{"formula": "Ba3InSe4Br", "sg": "I4/mcm", "case": "Sn on In's site", "xc": "r2SCAN+rVV10 with HSE06 band edges", "N_unpaired (q = +1)": 0.00, "N_unpaired (q = 0)": 1, "N_unpaired (q = -1)": 0.00}
{"formula": "cubic HfOS", "sg": "P213", "xc": "DD-r2SCANH with spin-orbit coupling", "smallest vertical gap relative to the band gap Eg, both from DD-r2SCANH [eV]": 0.81}
{"formula": "monoclinic Zn2Ge3O8", "sg": "C2/m", "xc": "DFT-r2SCAN", "centroid of the Zn-projected phonon DOS [cm-1]": 179, "centroid of the Ge-projected phonon DOS [cm-1]": 285, "centroid of the O-projected phonon DOS [cm-1]": 502}
{"formula": "BaZrO3", "sg": "Imma", "xc": "DFT-r2SCAN", "volume [Å3/atom]": 14.9, "measured": "BaZrO3 (Pm-3m): volume = 14.73 Å³/atom (diffraction)"}
{"formula": "orthorhombic Cs2Pd2PtSe4", "sg": "Fmmm", "case": "+1.5% biaxial strain in the (010) plane, other dimensions held", "xc": "PBE0", "computed direct band gap [eV]": 2.827}
{"formula": "tetragonal BaNiRuP2", "sg": "I-4m2", "xc": "DFT-r2SCAN", "Curie point [K]": 73, "magnetic transition temperature from mean-field theory (MFT) [K]": 102, "Weiss temperature [K]": 102, "energy width of the spin-wave spectrum [meV]": 311}
{"formula": "SnF4", "sg": "C2/c", "xc": "HSE06+D3", "remark": "doubtful: two programs disagree under rVV10", "average nearest-neighbor distance [angstrom]": 1.995, "length of lattice vector a [angstrom]": 6.666, "average of the 4 shortest interatomic distances from the Sn site [angstrom]": 1.997}
{"formula": "monoclinic Sr2Pd2In3", "sg": "C2/m", "xc": "r2SCAN+SOC", "DOS within ~0.4 eV of EF [states/eV per atom]": 0.485}
{"formula": "K6MgO4", "sg": "P63mc", "case": "holes", "xc": "r2SCAN + spin-orbit coupling", "Seebeck coefficient at 300 K and a carrier concentration of 1e+18 cm⁻³ [μV/K]": 650, "Seebeck coefficient at 300 K and a carrier concentration of 1e+19 cm⁻³ [μV/K]": 452, "Seebeck coefficient at 300 K and a carrier concentration of 1e+20 cm⁻³ [μV/K]": 257, "Seebeck coefficient at 300 K and a carrier concentration of 1e+21 cm⁻³ [μV/K]": 81}
{"formula": "tetragonal Ta5Mo4Ir", "sg": "P4/mmm", "xc": "DFT-r2SCAN", "density of states at the Fermi level [per eV per atom]": 0.50}
{"formula": "hexagonal K2Se2", "sg": "P-62m", "xc": "r2SCAN + spin-orbit coupling", "remark": "The undoped crystal's own electrons and holes change the coefficient by 10 μV/K or more up to 10¹⁹ per cm³ at 900 K, and the second set's often at heavier doping and lower temperature too. Those values, of which some even have their sign reversed, hang on the gap, and on giving electrons and holes the same relaxation time. r2SCAN usually makes a gap too narrow. HSE06 gives these bands a gap of 1.54 eV", "σa/τ (undoped, 600 K) [×10¹⁸ per Ω m s]": 0.00024, "σa/τ (undoped, 900 K) [×10¹⁸ per Ω m s]": 0.0067, "undoped electrical conductivity over relaxation time along the c axis at 600 K [×10¹⁸ per Ω m s]": 0.0040, "undoped electrical conductivity over relaxation time along the c axis at 900 K [×10¹⁸ per Ω m s]": 0.17}
{"formula": "Ba3Hf2S7", "sg": "I4/mmm", "case": "holes", "xc": "r2SCAN + spin-orbit coupling", "remark": "The undoped crystal's own electrons and holes change the coefficient by 10 μV/K or more up to 10¹⁸ per cm³ at 900 K, and the second set's often at heavier doping and lower temperature too. Those values hang on the gap, and on giving electrons and holes the same relaxation time. r2SCAN usually makes a gap too narrow. HSE06 gives these bands a gap of 1.49 eV", "peak thermoelectric power factor per relaxation time at 300 K [×10¹⁰ W/(m K² s)]": 9.9, "peak thermoelectric power factor per relaxation time at 600 K [×10¹⁰ W/(m K² s)]": 29, "peak thermoelectric power factor per relaxation time at 900 K [×10¹⁰ W/(m K² s)]": 45}
{"formula": "tetragonal Ca5Au2Zn", "sg": "I4/mcm", "xc": "DFT-r2SCAN", "3d-projected local density of states at the Fermi level per eV per calcium atom": 0.57, "5d-projected local density of states at the Fermi level per eV per gold atom": 0.035, "3d-projected local density of states at the Fermi level per eV per zinc atom": 0.005}
{"formula": "Er3Al5O12", "sg": "Ia-3d", "xc": "r2SCANh", "remark": "4f levels left out", "computed band gap [eV]": 6.22}
{"formula": "tetragonal La2Ni3SnGe4", "sg": "P-4m2", "xc": "DFT-r2SCAN", "imaginary part of the interband dielectric function at 0.5 eV": 52, "imaginary part of the interband dielectric function at 0.75 eV": 36, "imaginary part of the interband dielectric function at 1 eV": 28, "imaginary part of the interband dielectric function at 1.25 eV": 28, "imaginary part of the interband dielectric function at 1.5 eV": 22, "imaginary part of the interband dielectric function at 2 eV": 20}
{"formula": "tetragonal Sr10MgCd", "sg": "I4/mmm", "xc": "DFT-r2SCAN", "lowest optical phonon frequency at Γ (imaginary shown as negative) [cm-1]": 36.34}
{"formula": "rhombohedral Mn3VSb2(PO4)6", "sg": "R3", "xc": "r2SCAN+U", "m* of holes parallel to the (001) plane [m0]": 4.7, "hole effective mass along the c axis [m0]": 14}
{"formula": "perovskite CaMoO3(001) slab", "case": "top layer 2 O, then O", "xc": "DFT-r2SCAN", "magnetic moment within the atomic spheres of the uppermost Mo atoms [Bohr magnetons]": 0.75}
{"formula": "orthorhombic ZnSiN2", "sg": "Pna21", "xc": "MPB, on r2SCAN with the gap of HSE06", "smallest centre-to-centre separation of a waveguide pair at λ = 633 nm [nm]": 984}
{"formula": "monoclinic LiLaIn2Br6", "sg": "P21/c", "xc": "r2SCAN+rVV10", "electric field gradient (EFG) Vzz at lithium nuclei [×10²¹ V/m²]": -0.013, "asymmetry parameter η of the Li EFG tensor": 0.79, "modulus of the lithium nuclear quadrupole coupling e²Qq/h [MHz]": 0.012, "Li NQR frequency ν_NQR (highest line) [MHz]": 0.007, "electric field gradient (EFG) Vzz at lanthanum nuclei [×10²¹ V/m²]": -1.81, "asymmetry parameter η of the La EFG tensor": 0.49}
{"formula": "triclinic C24H28N2", "sg": "P-1", "xc": "r2SCAN+rVV10", "volume [Å3/atom]": 8.3}
{"formula": "tetragonal MgCo2B2", "sg": "I4/mmm", "xc": "DFT-r2SCAN", "NN B–B separation [angstrom]": 1.94, "first-neighbor distance r(Co–B) [angstrom]": 2.02, "first-neighbor distance r(Mg–B) [angstrom]": 2.62}
{"formula": "tetragonal RuIrNi3Al5", "sg": "P4mm", "case": "+2% biaxial strain in the (001) plane", "xc": "SCAN", "DOS within ~0.2 eV of EF [states/eV per atom]": 0.332}
{"formula": "orthorhombic BaSr2CaO4", "sg": "Cmmm", "case": "-2.4% biaxial strain in the (001) plane, other dimensions held", "xc": "DFT-PBEsol", "lowest optical phonon frequency at Γ (imaginary shown as negative) [cm-1]": 86.63, "mean high-frequency relative permittivity": 4.085, "n_avg (long-wavelength limit, mean over directions)": 2.021}
{"formula": "orthorhombic FeRhPd2Pt2", "sg": "Pmc21", "xc": "DFT-r2SCAN", "C11 [GPa]": 301, "C12 [GPa]": 193, "C13 [GPa]": 184, "C22 [GPa]": 327, "C23 [GPa]": 129, "C33 [GPa]": 359}
{"formula": "monoclinic PtAg3", "sg": "C2/m", "xc": "DFT-r2SCAN", "computed Eg (with SOC) [eV]": 0.00}
{"formula": "OsAl", "sg": "Pm-3m", "case": "(110) surface, 10.6 Å film", "xc": "optB88-vdW", "DOS within ~0.2 eV of EF [states/eV per atom]": 0.921}
{"formula": "Se", "sg": "C2/m", "xc": "DFT (LDA)", "DOS within ~0.2 eV of EF [states/eV per atom]": 0.595, "mean magnitude of the group velocity on the Fermi surface [10⁵ m/s]": 6.101}
{"formula": "BaCaTa2O7", "sg": "Immm", "xc": "DFT-HSE06", "ε_inf": 4.01, "real part of the refractive index": 2.00, "double refraction": 0.038, "normal-incidence reflectance below the band gap": 0.112, "electronic polarizability [Å³ per formula unit]": 18.5}
{"formula": "orthorhombic Pd3Ag", "sg": "Cmmm", "xc": "r2SCAN + spin-orbit coupling", "spin part of the magnetisation [T]": 0.13}
{"formula": "triclinic C13H9CdN5S5", "sg": "P-1", "xc": "r2SCAN+rVV10", "C44 [GPa]": 4.3, "C55 [GPa]": 5.6, "C66 [GPa]": 5.8, "C14 [GPa]": -0.2, "C15 [GPa]": 0.3, "C16 [GPa]": 0.8}
{"formula": "trigonal ZnSnVF6", "sg": "P-31c", "xc": "r2SCAN+U", "total magnetic moment per atom [μB/atom]": 0.33}